DFT results

r²SCAN and r²SCAN+rVV10 run on monoclinic Ba2P7I (P21/m, no. 11) finished: static dielectric constant = 11.1
r2SCAN meta-GGA run on monoclinic LaEr3S6 (P21/m, no. 11) finished: static dielectric constant = 15.8
r²SCAN+D3 run on danburite (CaSi2B2O8) finished: static dielectric constant = 6.9; vs experiment: static permittivity 6.74 (by parallel-plate capacitance, on a single crystal)
r²SCAN and HSE06 run on Gd6MoO12 (R-3) finished: static dielectric constant = 28.9
r2SCAN meta-GGA run on tetragonal Cs2Na2Mg4As3P (I4mm, no. 107) finished: static dielectric constant = 12.3
r2SCAN meta-GGA run on Ca5As8 (C2/m) (remark: doubtful) finished: static dielectric constant = 17.6
r²SCANh run on orthorhombic Cs2CdZnAu2Te4 (C222, no. 21) finished: static dielectric constant = 11.4
r²SCAN and r²SCAN+rVV10 run on monoclinic bismuth bromide (BiBr3) (C2/m, no. 12) finished: static dielectric constant = 11.6